{"formula": "SmGa8Cu4 (P6/mmm, 39 atoms per cell, 298 K, diffraction)", "source": "experimental", "volume of the unit cell": "585.8 Å³, or 15.02 Å³ per atom"}